Calculated properties

tetragonal AlHg₂NaS₄ in I-42m, No. 121 by OFR2 → volume per atom 23.9 Å^3/atom
monoclinic GeLaRh in C2/m, No. 12 by DFT (PBEsol) → volume per atom 21.4 Å^3/atom
tetragonal AuCa₅Pd₄ in P4/mmm, No. 123 by r2SCAN meta-GGA → volume per atom 21.9 Å^3/atom
TlMgBr3 in Cmcm by r2SCAN meta-GGA → volume per atom 28.8 Å^3/atom
NiAs-type BeTe in P63/mmc by DFT (PBEsol) → volume per atom 18.7 Å^3/atom
trigonal CrIn₂Te₄ in P-3m1, No. 164 by r2SCAN+rVV10 → volume per atom 32.9 Å^3/atom
rhombohedral Fe₉LaY₂ in R-3m, No. 166 by SevenNet-l3i5 (machine-learned potential) → volume per atom 15.8 Å^3/atom
wurtzite MgTe in P63mc, -1.5% biaxial strain in the (0001) plane by r2SCAN meta-GGA → volume per atom 33.1 Å^3/atom [lab value: unstrained MgTe (P63mc): volume 33.00 Å³/atom (diffraction)]
orthorhombic In₂Te₃ in Imm2, No. 44 by SCAN → volume per atom 36.8 Å^3/atom [lab value: In2Te3 (F-43m): volume 35.18 Å³/atom (diffraction)]
trigonal Ba₂Ge₆Pd in P-3m1, No. 164 by r2SCAN meta-GGA → volume per atom 24.3 Å^3/atom
trigonal AlAs₂In₂Sb in P-3m1, No. 164, -1% biaxial strain parallel to (0001) by DFT (PBEsol) → volume per atom 22.4 Å^3/atom
trigonal O₂SbTi₃ in P-3m1, No. 164 by DFT (PBEsol) → volume per atom 12.6 Å^3/atom
Zn4OSe3 in P-43m by HSE06 hybrid DFT → volume per atom 19.8 Å^3/atom
trigonal Pb₂S₃SeZn₂ in P3m1, No. 156 by ωB97X → volume per atom 28.1 Å^3/atom
tetragonal CuGa₂Zn₃ in P4/mmm, No. 123 by r2SCAN meta-GGA → volume per atom 14.6 Å^3/atom
YAP (AlO₃Y), -0.8% biaxial strain parallel to (001) by r2SCAN meta-GGA → volume per atom 10.1 Å^3/atom [lab value: unstrained AlO3Y (P63/mmc): volume 12.34 Å³/atom (diffraction)]